Computed values

In the lab, unstrained ZnSe (F-43m) shows a volume of 22.76 Å³/atom (diffraction). Within r²SCAN, zinc-blende ZnSe in F-43m, No. 216 (uniaxial strain ∥ [001]: -2.4%) is found to have a volume of 22.6 Å³/atom.

Within r2SCAN+rVV10, Ag2CdI4 (silver cadmium iodide) in R3m, No. 160 (nonmagnetic calculation) is found to have a density of 5.67 g/cm³ and a cohesive energy of 2.32 eV/atom.

Within GGA-PBE, KTaN2 (potassium tantalum nitride) in Pna2_1, No. 33 is found to have a net magnetic moment of 0.00 μB/atom.

Tb4O3Cl6 in P-31m, No. 162 was studied in r2SCAN+rVV10 (remark: 4f levels left out), where its calculated band gap equals 4.75 eV.

delafossite CuInO2 in R-3m (at 6 GPa) was studied in GGA-PBEsol, where its bulk modulus equals 163 GPa.

Within HSE, Ca2PdTiO6 (calcium palladium titanium oxide) in P2_1/m, No. 11 is found to have a calculated least direct gap of 1.82 eV.

Within GGA-PBE, the Y-Au-In compound YAu6In in P4/mmm, No. 123 is found to have a density of 14.64 g/cm³, an energy above competing phases of 43 meV/atom, a cohesive energy of 3.48 eV/atom and a states at Fermi level of 0.40 per eV per atom.

Bi2UO6 (bismuth uranium oxide) in P-3m1, No. 164 was studied in r2SCAN+rVV10, where its formation energy equals -2.27 eV/atom.

SrRhN (strontium rhodium nitride) in P4_2/mmc, No. 131 was studied in PBEsol with the coupling to phonons, where its Sommerfeld coefficient γ equals 3.48 mJ/(mol K²).

antifluorite Li2Te in Fm-3m (-1.2% uniaxial strain along [111]) was studied in GGA-PBEsol (remark: without LO-TO splitting), where its highest zone-center phonon frequency equals 313 cm-1.

ThCuBiO (thorium copper bismuth oxide) in P4/nmm, No. 129 was studied in r²SCAN, where its volume equals 19.7 Å³/atom.

NiCoO3 in R-3 was studied in DFT (HSE06), where its band gap of the HSE06 run from which G0W0 starts equals 1.86 eV.

MnPt3O6 (manganese platinum oxide) in Cmmm, No. 65 was studied in r²SCAN, where its density equals 10.72 g/cm³, its energy above competing phases equals 63 meV/atom and its cohesive energy equals 4.67 eV/atom.

Within r2SCAN+rVV10, Li2CoRhO4 (lithium cobalt rhodium oxide) in R-3m, No. 166 is found to have a calculated band gap of 1.27 eV.

CeOsAsN in P4/nmm, No. 129 was studied in r²SCAN, where its volume equals 17.2 Å³/atom.

Experimentally, KNiF3 (Pm-3m) has a Néel temperature of 250 K (cubic perovskite). perovskite KNiF3 in Pm-3m, No. 221 was studied in r2SCAN+U fit to orders, Monte Carlo, where its Néel temperature by the fit to orders equals 193 K.